First-principles data

## NiGaTe [R-3m]
r2SCAN+rVV10 results
Ni 3d partial density of states at the Fermi level per eV per Ni atom: 0.33
Ga 4s partial density of states at the Fermi level per eV per Ga atom: 0.023
Ga 4p partial density of states at the Fermi level per eV per Ga atom: 0.20
Te 5s partial density of states at the Fermi level per eV per Te atom: 0.015
Te 5p partial density of states at the Fermi level per eV per Te atom: 0.47

## Sr2PtCd3Ga4 [P-4m2]
HSE06 hybrid DFT results
mean atomic volume: 23 Å^3/atom

## Fm-3m sodium bromide (100)/Ia-3 yttrium oxide (110) junction
r2SCAN+rVV10 with HSE06 band edges results
VBO (NaBr relative to Y2O3): -0.252 eV
CBO (NaBr relative to Y2O3): -0.592 eV

## Zn4BeS5 [I-4m2, no. 119], Li_Zn center, Wyck. 4e, frac. coords 0 0 0.2, defect's lowest-energy growth limit
r2SCAN with HSE06 band edges results
remark: further charges may be stable
defect formation energy at the valence band maximum (q = +1): 1.44 eV
defect formation energy at the valence band maximum (q = 0): 1.24 eV
defect formation energy at the valence band maximum (q = -1): 1.54 eV

## Cs4Sb2O5 [Cm, no. 8]
r2SCAN+rVV10 results
ΔEf: -1.7 eV atom⁻¹

## RbK5As2 [P3m1, no. 156]
r2SCAN+rVV10 results
C11: 28.4 GPa
C12: 13.1 GPa
C13: 5.2 GPa
C33: 33.0 GPa
C44: 5.4 GPa
C14: 0.0 GPa

## Ho6WO12 [R-3, no. 148], at 300 kelvin
r2SCAN meta-GGA results
size of cubic forces relative to harmonic forces in per cent for classical thermal motion: 15
four-phonon scattering as a percentage of all scattering of heat-carrying phonons: 10
100 × κC/(κP + κC): 11

## CN [Pnnm]
r2SCAN meta-GGA results
modulus of rigidity: 350 GPa
Young's modulus E: 794 GPa
Poisson's ratio ν: 0.13
theoretical density: 3.51 g/cm^3
K: 346 GPa
universal anisotropy factor AU: 0.68
lab value: bulk modulus = 365 GPa (single crystal, single-crystal XRD on decompression)

## Ba2AuAs [Fm-3m, no. 225]
HSE06 hybrid DFT results
lattice constant a: 7.991 angstrom
theoretical density: 7.115 g/cm^3
average nearest-neighbor distance ⟨dNN⟩: 3.460 angstrom
average distance from Au to its 8 nearest neighbors: 3.460 angstrom

## HfMoAs [P-62m]
r2SCAN meta-GGA results
ΔEf: -0.7 eV atom⁻¹

## YCo2SiP [I4mm, no. 107]
r2SCAN meta-GGA results
ρλ product along the least favorable axis: 16.1 ×10⁻¹⁶ Ω m²
degree of spin polarization of the current: 18 %

## PdSn2 [Fm-3m, no. 225]
vdW-DF2 results
mean atomic volume: 26 Å^3/atom
lab value: PdSn2 (I41/acd): volume = 21.37 Å³/atom (diffraction)

## LaYbS3 [Pnma, no. 62]
r2SCAN meta-GGA results
ΔEf: -2.3 eV atom⁻¹

## YTaSb [P4/nmm, no. 129]
vdW-DF3-opt1 results
calculated band gap Eg: 0.0 eV

## dolomite-type SrSn(BO3)2
GW (G0W0 from r2SCAN) results
calculated direct gap Eg^dir: 7.45 eV
Z(VBM): 0.79
renormalisation factor Z at the conduction-band minimum: 0.85
calculated band gap including spin-orbit coupling: 6.93 eV
calculated minimum direct band gap with spin-orbit coupling: 7.45 eV

## ScCu3Ga2 [P6_3/mmc, no. 194]
r2SCAN meta-GGA results
Vzz at the Sc nucleus: -0.95 ×10²¹ V/m²
quadrupole asymmetry parameter for scandium: 0.00
abs(CQ) for Sc: 5.03 MHz
highest Sc NQR frequency: 1.08 MHz
Vzz at the Ga nucleus: 5.26 ×10²¹ V/m²
quadrupole asymmetry parameter for gallium: 0.00